Computed values

Task: estimate the HSE06 result for Ge1 Pb1 Se3 Sn1 (space group P3m1).
Answer: calculated least direct gap 0.38 eV

Q: What does HSE06 give for Ag1 S1 Sb1 Te1 (space group C2/m)?
A: The calculated least direct gap is 1.33 eV and the calculated band gap with spin-orbit coupling is 1.21 eV.

Q: What does r²SCANh give for zinc diphosphide (space group Pna2₁)?
A: The calculated least direct gap is 2.55 eV and the density is 3.58 g/cm³.
In experiments on ZnP2 (P41212), the smallest direct gap is 2.46 eV (optical spectra). In experiments on ZnP2 (phase not stated), the density is 3.51 g/cm³.

Q: What does HSE06 give for Au1 Se2 Y1 (space group Pc)?
A: The calculated least direct gap is 1.48 eV, the calculated band gap with spin-orbit coupling is 1.03 eV and the calculated least direct gap with spin-orbit coupling is 1.39 eV.

Q: What does HSE06 give for TiC₂N₆H₁₂F₆ (space group C2/m)?
A: The calculated least direct gap is 4.39 eV and the calculated band gap with spin-orbit coupling is 4.39 eV.

Q: What does HSE06 give for BaSrTi2OSe2F2 (space group I4mm)?
A: The calculated least direct gap is 1.48 eV.

Q: What does HSE06 give for Co1 Li2 O7 P2 (space group C2/c)?
A: The calculated least direct gap is 4.76 eV.

Q: What does HSE06 give for Cl6 Pu1 Tl1 (space group R3̄) (remark: HSE06's gap comes out well under the semilocal one, so its electrons may have settled in another state)?
A: The calculated least direct gap is 0.38 eV.

Task: estimate the HSE06 result for CuPO3F·2H2O (space group P21/c).
Answer: calculated least direct gap 4.37 eV

Q: What does HSE06 give for vanadium dibromide (space group R3̄m)?
A: The calculated least direct gap is 4.01 eV.

Task: estimate the r²SCANh result for Ba1 Ge1 Mg3 N4 (space group Cm).
Answer: calculated least direct gap 2.75 eV, calculated band gap with spin-orbit coupling 2.74 eV, density 4.61 g/cm³ and energy above competing phases 19 meV/atom

Task: estimate the HSE06 result for Rb3 Tb2 Te6 Tm1 (space group C2/m) (remark: 4f levels left out).
Answer: calculated least direct gap 2.62 eV